r2SCAN run on γ-AgI, substitutional manganese on the silver site, 1 out of 16 finished: a-axis lattice constant = 6.572 Å, mean distance between the dopant and its 4 nearest neighbours = 2.734 Å, ΔV/V (per-atom volumes) = -0.220 %
PBEsol run on C15 YRh₂ finished: a-axis lattice constant = 7.444 Å, ρ = 9.493 g/cm3, nearest-neighbor distance averaged over all atoms = 2.783 Å; vs experiment: a = 7.488 Å (diffraction)
PBEsol run on GaAl3N4 (P3m1) finished: a-axis lattice constant = 3.130 Å, unit cell dimension c = 10.08 Å, ρ = 4.013 g/cm3, nearest-neighbor distance averaged over all atoms = 1.902 Å
PBEsol run on cubic AuSb₂ (No. 205) finished: a-axis lattice constant = 6.671 Å, ρ = 9.855 g/cm3, nearest-neighbor distance averaged over all atoms = 2.765 Å, shortest Sb–neighbor distance in the first coordination shell = 2.765 Å, maximum first-shell bond length around antimony = 2.892 Å; vs experiment: a = 6.64 Å (C2 (pyrite type)), density = 9.98 g/cm³ (cubic)
PBEsol run on NbP (I41md) finished: a-axis lattice constant = 3.319 Å, unit cell dimension c = 11.28 Å; vs experiment: a = 3.334, c = 11.378 Å (β, NbAs type)